Ga3 Hf2 (space group Cmcm, no. 63), +1.5% [010] uniaxial strain, lateral dimensions fixed by PBEsol => theoretical E_gap 0.00 eV
Be2 Ca1 P2 (space group P3̄m1, no. 164) by r2SCAN => √⟨u_c²⟩ of Ca at 298 K 0.082 Å, u_rms of Ca perpendicular to c at 298 K 0.079 Å, √⟨u_c²⟩ of Be at 298 K 0.091 Å, u_rms of Be perpendicular to c at 298 K 0.091 Å, √⟨u_c²⟩ of P at 298 K 0.072 Å, u_rms of P perpendicular to c at 298 K 0.072 Å
Fe1 Sb1 Ti1 (space group F4̄3m, no. 216) by r2SCAN => volume per atom 18.0 A^3/atom
Fe1 Ti2 Zr1 (space group P4/mmm, no. 123) by r2SCAN => electric field gradient Vzz at Zr -3.15 ×10²¹ V/m², asymmetry parameter η of the Zr EFG tensor 0.00, absolute value of eQV_zz/h at the zirconium nucleus 13.4 MHz, maximum zirconium nuclear quadrupole resonance (NQR) frequency 4.02 MHz, electric field gradient Vzz at Ti 0.89 ×10²¹ V/m², asymmetry parameter η of the Ti EFG tensor 0.00
B1 F5 V1 (space group C2/c, no. 15) by r2SCAN+U and HSE06 (remark: has imaginary modes) => highest polar LO phonon frequency 1153 cm-1
Sr2GaN (space group Cmcm), (001) surface by r2SCAN => surface energy γ 0.48 J/m²
MgTlP (space group R-3m) by r2SCAN+rVV10 => ionization potential of the 2D sheet 4.29 eV, electron affinity EEA of the free-standing monolayer 2.81 eV, monolayer thickness t (top to bottom atomic plane) 7.04 Å, monolayer strain on release from the crystal -1.3 %, d_interlayer (bulk) 9.45 Å, shortest interatomic distance between layers 3.54 Å
S2 Te1 Zn3 (space group Cc, no. 9), substitutional F impurity at the Te site by HSE06 => transition level (1+/1-) above Ev 1.95 eV, transition level (1+/1-) below Ec 0.63 eV
Al1 O3 Sb1 (space group R3̄, no. 148), T = 300 K by r2SCAN+rVV10 => 3rd-order/2nd-order force ratio in percent for thermal displacements with classical statistics 14, % of heat-carrying phonon scattering from 4ph processes 2, percent of lattice heat conduction due to interband phonon tunneling 1
Si1 Te4 V2 (space group P1̄, no. 2) by r2SCAN+rVV10 => exfoliation energy normalised by in-plane area 20.9 meV/Å²
euclase (BeAlSiO₄(OH)), electron transport by HSE06 + spin-orbit coupling => (PF/τ)_max (300 K) 2.8 ×10¹⁰ W/(m K² s), (PF/τ)_max (600 K) 8.2 ×10¹⁰ W/(m K² s), (PF/τ)_max (900 K) 15 ×10¹⁰ W/(m K² s)
SrTiO3 (space group Imma), (011) surface, ending in O over Ti and, on the other side, ending in SrO2 over Ti by r2SCAN => avg. surface energy γs 1.63 J/m², directionally averaged mean tensile surface stress f -0.3 N/m
Y2CoAl (space group P4/mmm), Hg substituting for Al, 1 in 8 by r2SCAN => electronic density of states near the Fermi level (within about 0.4 eV) 0.481 states/eV per atom, spin polarization near the Fermi level 15.92 %, net magnetic moment of the simulation cell (spin only) 6.781 μ_B, maximum spin magnetic moment on a single atom 1.581 μ_B
Ge4 Ir1 Ni3 (space group Pm, no. 6), (102̄) slab, NSP calculation by r2SCAN+rVV10 => surface energy γ 1.98 J/m²
Ca2 N1 O3 P1 (space group Pnma, no. 62), substitutional F impurity at the O site by the study of a defect in HSE06 (with r2SCAN's lattice and size correction) => EA − E_VBM of the defect (HSE06) 3.12 eV, distance of the deepest charge transition level from the closer band edge, calculated with HSE06 2.33 eV, F donor level below the conduction band minimum (HSE06) 2.33 eV
Ca1 Sn3 (space group Pm3̄m, no. 221) by r2SCAN => shear modulus G 27.3 GPa, E-modulus 69.3 GPa, Poisson's ratio ν 0.27, density 6.18 g/cm3, K 49.7 GPa, A^U 0.05 [observed: density 6.01 g/cm³ (273 K)]
zircon-type cerium(III) vanadate by revTPSS => volume per atom 14.6 A^3/atom [observed: volume 14.83 Å³/atom (diffraction)]
C1 Cs2 F2 O3 Pb2 Po1 (space group P6̄m2, no. 187) by r2SCAN => volume per atom 23.9 A^3/atom
LaP5 (space group P21/m), (001) surface, ending in La over P, from the bulk band edges by HSE06 => surface IP 3.71 eV
InGaZnO₄ glass, substitutional Li impurity at the Zn site by HSE06 (remark: this method failed its lab check; a learned potential made the glass) => standard deviation over sites of the 0/-1 transition level above the valence band edge 0.17 eV
Ag2 Ba3 S4 (space group C2/m, no. 12) by r2SCAN+rVV10 => elastic constant C11 70.4 GPa, elastic constant C12 39.7 GPa, elastic constant C13 38.0 GPa, elastic constant C22 91.7 GPa, elastic constant C23 23.1 GPa, elastic constant C33 95.7 GPa
Ag2GaBO4 (space group I-4), Sr on Ag's site, site 2a at 0 0 0 by r2SCAN with HSE06 band edges (remark: further charges may be stable) => donor level (1+/0) below Ec 0.04 eV
Ag1 Ba1 In2 Ir1 (space group P4/mmm, no. 123) by r2SCAN => barium 5p occupation number per atom 6.0, occupied Ba 5p band center relative to the Fermi level -14.65 eV, iridium 5d occupation number per atom 8.2, occupied Ir 5d band center relative to the Fermi level -2.62 eV, silver 4d occupation number per atom 9.9, occupied Ag 4d band center relative to the Fermi level -4.38 eV
Be1 Hg1 S2 (space group Pna2₁, no. 33), (100) slab, S termination above Hg by r2SCAN => scalar surface stress ½ Tr f (positive if tensile) 0.2 N/m
Br8 Ce3 K1 (space group C2/m, no. 12) by r2SCAN+U => NV (300 K) 6.7e+20 cm^-3, E(VB) − E(VB−1) in the spin channel of the valence-band maximum 0.00 eV
Sb5 Se1 (space group Imm2, no. 44) by r2SCAN+rVV10 => mean Bader basin volume V_Bader of Sb 29.0 Å³, mean Bader basin volume V_Bader of Se 28.9 Å³
titanium monosulfide/zinc oxide (0001̄) by r2SCAN => interfacial energy per unit area (γ_int) -3.40 J/m²
Pu₂O₂S (plutonium(III) oxysulfide) (space group P3̄m1, no. 164), uniaxial strain ε = +2.4% along [0001] by HSE12s => theoretical E_gap 1.38 eV
Rb2TeBr4I2 (space group I4/m) by LDA => electron effective mass m* 0.42 m_0
YRh2Ga2 (space group P4/nmm) by PET-OMAD-S (machine-learned potential) => G_Hill 25.86 GPa, isotropic Young's modulus in the Voigt–Reuss–Hill (VRH) scheme 72.84 GPa, single-crystal elastic constant C11 172.7 GPa, single-crystal elastic constant C12 95.91 GPa, single-crystal elastic constant C13 119.8 GPa, single-crystal elastic constant C33 185.0 GPa
Li2PbZnO4 (space group P2/m) by r2SCAN shifted to the HSE06 gap => theoretical onset energy in excess of the band gap Eg 0.79 eV, direct absorption onset at α = 10 μm⁻¹ 3.97 eV, 589 nm absorption coefficient due to k-conserving transitions 0.00 per μm, limiting efficiency of a 0.5-micrometre-thick solar cell based on the direct absorption spectrum 1.9 %
Sr3YNi2O8 (space group Amm2) by r2SCAN+U => electric field gradient Vzz at Y -7.59 ×10²¹ V/m², asymmetry parameter η of the Y EFG tensor 0.06